With r2SCAN0, we obtain for CsBF4 (space group Pnma) a magnetization M of 0.00 μB per atom.
With r2SCAN+rVV10, we obtain for Tl2HgSe2 (space group C2/m) a crystallographic density Dx of 8.21 g/cm^3, a formation energy ΔEcp relative to the most competing phases of 72 meV/atom and an energy of cohesion of 2.47 eV/atom.
Calculations on Mo2MgEuN4 (space group P-3m1, trigonal) with r²SCAN yield a mean atomic volume of 10.8 Å³/atom.
Calculations on the (111) surface of LaMg2Si2 (space group P4/mmm) with r²SCAN yield an E_vac − EF of 3.80 eV.
Calculations on In2Al3P5 (space group Imm2) with HSE06@PBE yield a calculated VBM–CBM gap of 1.94 eV.
Calculations on a sheet of MoReSe4 (space group Cm) (2 layers) with PBE+D3(BJ) yield an energy of cleavage of 0.60 J/m².
Calculations on MgNi3B2 (space group P6222) with PBEsol with the coupling to phonons yield a Sommerfeld coefficient of 2.85 mJ/(mol K²).
Calculations on Co2F5 (space group Cm, monoclinic) with r2SCAN+U yield a crystallographic density Dx of 4.06 g/cm^3 and a formation energy ΔEcp relative to the most competing phases of 87 meV/atom.
With PBE, we obtain for Mo2SF (space group P-6m2, hexagonal) an incompressibility of 172 GPa.
With r2SCAN+rVV10, we obtain for Ni5Bi4S4 (space group Fmm2, orthorhombic) a crystallographic density Dx of 8.60 g/cm^3, an energy of cohesion of 3.93 eV/atom and a DOS at EF of 0.403 per eV per atom.
With WC, we obtain for rhombohedral perovskite AlLaO3 (at 2 GPa) a calculated minimum direct band gap of 3.894 eV. When AlLaO3 (perovskite, R-3c) at ambient pressure is measured, the band gap is 5.6 eV.
Calculations on BiPtRb (space group P213, cubic) with PBEsol yield a crystallographic density Dx of 8.25 g/cm^3 and a DOS at EF of 0.22 per eV per atom.
Calculations on TiHfPb2O6 (space group I4/m, tetragonal) with r²SCAN (remark: doubtful) yield an effective mass of electrons of 0.92 mₑ.
With PET-MAD, by classical dynamics, we obtain for AlLi3F6 (space group R3, rhombohedral) (element: Li, temperature: 600, vacancies: 2) (remark: an upper limit) a log₁₀ Dtr of Li (or upper bound) at 600 K for a vacancy fraction of 2% on its sublattice (universal-potential MD) of -6.39 cm²/s and a log10 partial ionic conductivity of lithium at 600 K with 2% of Li sites unoccupied (MD with a universal ML force field, value or upper bound) of -1.12 S/cm.
With r²SCAN, we obtain for Nb3Ba2RbO10 (space group Cmcm, orthorhombic) a crystallographic density Dx of 5.34 g/cm^3 and an energy of cohesion of 6.33 eV/atom.
Calculations on VOCl (space group Pmmn, orthorhombic) with r2SCAN+U+rVV10 yield a crystallographic density Dx of 3.46 g/cm^3 and a formation energy ΔEcp relative to the most competing phases of -27 meV/atom. Experiment gives it a density of 3.44 g/cm³ (FeOCl type, 293 K, pycnometry).
With PBEsol, we obtain for a (100) slab of Pb5Se3Te2 (space group C2/m, monoclinic) (12.7 Å film) a surface electron affinity χ of 3.90 eV.
With isotropic Eliashberg theory in PBEsol, we obtain for Re2WB (space group Cmcm, orthorhombic) a superconducting transition temperature from isotropic Eliashberg theory of 0.9 K.
Calculations on Ti2BiNaO6 (space group P4mm, tetragonal) with HSE06 yield a calculated smallest direct band-gap energy Eg,dir of 3.99 eV. Experimentally, Bi0.5Na0.5TiO3 (rhombohedral perovskite, R3c) has a band gap of 3.07 eV (powder, UV-vis absorption).
With r²SCAN, we obtain for U2BeSi4B3 (space group Pmm2) a magnetization M of 0.00 μB per atom.
Calculations on BaRaNaO (space group Cmm2, orthorhombic) with r2SCAN+rVV10 yield a calculated VBM–CBM gap of 0.00 eV.
Calculations on CsCl-type MgRh (space group Pm-3m) with LDA yield an electronic density of states near the Fermi level (within about 0.2 eV) of 0.608 states/eV per atom, an average Fermi velocity of 6.103 10⁵ m/s, a Drude plasma energy ħω_p averaged over directions of 7.150 eV and a direction-averaged ρλ of 7.615 10⁻¹⁶ Ω m².
Calculations on Sc2NCl2 (space group P-3m1, trigonal) with r2SCAN+rVV10 yield a magnetization M of 0.00 μB per atom.
Calculations on LiSiS (space group P-3m1) with HSE06 yield a calculated VBM–CBM gap of 1.54 eV.